DFT results

We ran r²SCAN on Ca6 Pd1 Pt2 in Immm and found that its E_hull is 39 meV/atom, its cohesive energy E_c is 3.80 eV per atom, its Fermi-level density of states is 0.26 per eV per atom, its unrenormalized Sommerfeld coefficient γ_0 is 5.49 mJ/(mol K²), its density is 4.82 g cm⁻³ and its heat of formation with spin-orbit effects included is -0.673 eV per atom.

We ran r²SCAN on IrPd3Al4 in R3 and found that its E_hull is 40 meV/atom, its cohesive energy E_c is 5.14 eV per atom, its Fermi-level density of states is 0.39 per eV per atom, its unrenormalized Sommerfeld coefficient γ_0 is 7.44 mJ/(mol K²), its density is 8.99 g cm⁻³ and its heat of formation with spin-orbit effects included is -0.906 eV per atom.

We ran r²SCAN on Co5 Ir1 Nb2 in Amm2 and found that its E_hull is 55 meV/atom, its cohesive energy E_c is 5.59 eV per atom, its Fermi-level density of states is 0.65 per eV per atom, its unrenormalized Sommerfeld coefficient γ_0 is 12.24 mJ/(mol K²), its density is 11.03 g cm⁻³ and its heat of formation with spin-orbit effects included is -0.143 eV per atom.

Experiment gives CuInSe2 (I-42d) a linear thermal expansion coefficient of 6.6 10⁻⁶/K (chalcopyrite, 300 K) and a standard entropy of 158.2 J/(mol K) (298.15 K, adiabatic calorimetry). When alpha-copper indium diselenide (CuInSe2) is calculated with r²SCAN, the linear CTE α_avg (300 K) is 8.180 10⁻⁶/K, the heat-capacity-weighted average of the mode Grüneisen parameters at 300 K is 0.929, the isobaric heat capacity C_p at T = 300 K is 96.32 J/(mol K) and the entropy at 298.15 K is 159.00 J/(mol K).

When Au3 Mg2 Y3 Zn1 in Amm2 is calculated with r²SCAN, the E_hull is 0.0 meV/atom, the cohesive energy E_c is 3.80 eV per atom, the Fermi-level density of states is 0.68 per eV per atom, the unrenormalized Sommerfeld coefficient γ_0 is 14.49 mJ/(mol K²), the density is 8.19 g cm⁻³ and the heat of formation with spin-orbit effects included is -0.776 eV per atom.

When N2 O1 Ti3 in C2/m is calculated with PBEsol+DMFT, the Sommerfeld coefficient γ is 8.826 mJ/(mol K²).

When YPt2Al in Pnma is calculated with r²SCAN, the E_hull is 40 meV/atom, the cohesive energy E_c is 6.01 eV per atom, the Fermi-level density of states is 0.50 per eV per atom, the unrenormalized Sommerfeld coefficient γ_0 is 4.72 mJ/(mol K²), the density is 11.55 g cm⁻³ and the heat of formation with spin-orbit effects included is -1.215 eV per atom.

We ran r²SCAN+rVV10 on melt-quenched amorphous aluminum hafnium oxynitride (Al0.57Hf0.43O1.59N0.084) (remark: a learned potential made the glass) and found that its vibrational entropy S_vib at 300 K is 1.96 k_B per atom and its zero point energy E_ZP is 80.2 meV/atom.

We ran r²SCAN on a-Zr0.63Ti0.24Al0.13 (remark: a learned potential made the glass) and found that its DOS(E_F) is 1.1 per eV per atom and its bare Sommerfeld coefficient is 3.1 ×10⁻⁴ k_B/K per atom.

We ran r²SCAN on Ca1 Rh1 Sb1 in Pnma and found that its E_hull is 14 meV/atom, its cohesive energy E_c is 4.25 eV per atom, its Fermi-level density of states is 0.57 per eV per atom, its unrenormalized Sommerfeld coefficient γ_0 is 4.02 mJ/(mol K²), its density is 6.75 g cm⁻³ and its heat of formation with spin-orbit effects included is -0.894 eV per atom.

We ran PBEsol+DMFT on Ga4 V2 Zn1 in I4/mmm and found that its Sommerfeld coefficient γ is 12.292 mJ/(mol K²).

We ran r²SCAN+rVV10, quasi-harmonic to first order, at constant pressure, with the electrons' part, if any on HfTi2S6 in P-31m and found that its C_p(300 K) from r2SCAN is 203.4 J/(mol K).

We ran r²SCAN+rVV10 on La4YP5 in I4/m and found that its E_hull is 20 meV/atom, its cohesive energy E_c is 5.71 eV per atom, its Fermi-level density of states is 0.03 per eV per atom, its unrenormalized Sommerfeld coefficient γ_0 is 0.6 mJ/(mol K²) and its density is 4.97 g cm⁻³.

We ran PBEsol+DMFT on AlNi2Cu5 in C2/m and found that its Sommerfeld coefficient γ is 9.136 mJ/(mol K²).

When Al2 Cu4 Y1 in I4/mmm is calculated with r²SCAN, the E_hull is 19 meV/atom, the cohesive energy E_c is 4.21 eV per atom, the Fermi-level density of states is 0.37 per eV per atom, the unrenormalized Sommerfeld coefficient γ_0 is 6.09 mJ/(mol K²) and the density is 6.40 g cm⁻³.

When Ca6 Li1 Ni2 in Immm is calculated with PBEsol+DMFT at 600 K with a fixed double counting, the relative DMFT spectral weight of the magnetic ions at the poorer gap edge (taken as 0 for no gap or a gap set by a wide band) is 0.00 % and the electronic heat capacity coefficient by DMFT is 15.84 mJ/(mol K²).